Computed values

rhombohedral BaNi2(AsO4)2 (No. 148) by r²SCAN+U -> largest atomic magnetic moment 1.71 Bohr magnetons, μ_0M_s 0.00 T, FM stabilisation energy against the most favourable competing order -4 meV per magnetic atom; vs experimental value: ordered moment 2 μB (for Ni, 4.2 K, neutron diffraction)
triclinic KH2S4 (No. 1) by r²SCAN+rVV10 -> formation energy relative to the convex hull 81 meV atom⁻¹, cohesive energy of the solid 2.91 eV per atom, mass density 1.90 g cm⁻³
C13H15ClO (P-1) by r²SCAN+rVV10 -> hole effective mass at 4° from [111] 6.3 m₀, hole effective mass at 9° from [1−11] 12 m₀
orthorhombic ZnGa3Al4 intermetallic (No. 53) by r2SCAN meta-GGA -> volume-normalized absorption cross section of a small nanosphere in water (400–700 nm) 2.1 μm²/μm³, volume-normalized absorption cross section of a small nanosphere in water (700–1350 nm) 0.71 μm²/μm³